First-principles data

## AsGa$_{2}$In$_{2}$P$_{2}$Sb [Pm], P = 1 GPa
PBEsol+D3 results
calculated band gap E$_{g}$: 0.00 eV

## NiAs-type IrSn [P6$_{3}$/mmc], biaxial ε$_{∥}$ = -0.75%, (11-20) plane
BEEF-vdW results
calculated band gap E$_{g}$: 0.00 eV

## C$_{5}$H$_{9}$CuNO$_{5}$ [P-1]
r²SCAN+rVV10 results
calculated band gap E$_{g}$: 1.48 eV

## Br$_{5}$ClK$_{2}$V$_{2}$ [Amm2]
HISS results
remark: not the ground state
calculated band gap E$_{g}$: 4.38 eV

## Ru$_{2}$Sc$_{4}$Zn [R-3m]
r²SCAN results
calculated band gap E$_{g}$: 0.00 eV

## AgNbO$_{4}$Zn [I-4], at the lattice parameters of AgZnVO$_{4}$
LAK results
calculated band gap E$_{g}$: 2.48 eV

## BeCd$_{4}$S$_{5}$ [I-4]
GW (G0W0@r²SCAN) results
calculated band gap E$_{g}$: 2.91 eV

## OSSb [I4/mmm]
MS2 results
calculated band gap E$_{g}$: 0.00 eV

## Ga2AlN3 [Cmc21]
HSE06 results
calculated band gap E$_{g}$: 4.06 eV
lab value: Ga2AlN3 (alloy, P63mc): band gap = 4.09 eV (film, photoluminescence peak)

## CCr$_{2}$GeLaSi [P4mm]
HSE06 results
calculated band gap E$_{g}$: 0.00 eV

## AlBaMg [P4/nmm]
WC results
calculated band gap E$_{g}$: 0.00 eV

## Cd$_{2}$Na$_{3}$O$_{6}$U [C2/m]
HSE06 results
calculated band gap E$_{g}$: 2.96 eV

## dugganite-type O$_{14}$Pb$_{3}$TeV$_{2}$Zn$_{3}$
r²SCAN results
calculated band gap E$_{g}$: 3.49 eV
lab value: band gap = 3.68 eV (trigonal)

## N$_{6}$Y$_{2}$Zr$_{3}$ [C2/m]
HSE06 results
calculated band gap E$_{g}$: 1.50 eV

## BrO$_{4}$P$_{3}$ [P4/mmm]
HSE06 results
calculated band gap E$_{g}$: 0.41 eV

## parascandolaite (potassium magnesium trifluoride)
PBE0 results
calculated band gap E$_{g}$: 10.23 eV

## alpha-zirconium sulphate
DD-RSH-CAM with spin-orbit coupling results
calculated band gap E$_{g}$: 7.60 eV

## Rh8Pt3 [C2/m]
r²SCAN results
calculated band gap E$_{g}$: 0.00 eV

## KSe$_{2}$ [Cmc2$_{1}$]
HSE06 results
calculated band gap E$_{g}$: 1.13 eV

## C14H10AgN5O3S2 [No. 13]
HSE06 results
calculated band gap E$_{g}$: 2.86 eV

## SeTe$_{5}$Zn$_{6}$ [P3m1]
LDA results
calculated band gap E$_{g}$: 0.65 eV

## Ba2LuPO6 [Fm-3m], +0.8% biaxial strain in the (001) plane
HISS+SOC results
calculated band gap E$_{g}$: 7.07 eV

## C$_{3}$Cr$_{2}$Y$_{2}$ [C2/m]
r²SCAN results
calculated band gap E$_{g}$: 0.00 eV

## B4 magnesium selenide, biaxial ε$_{∥}$ = -1.5%, (10-10) plane
r²SCAN+rVV10 results
calculated band gap E$_{g}$: 3.33 eV
lab value: unstrained MgSe (zinc blende, F-43m): band gap = 4.05 eV (300 K)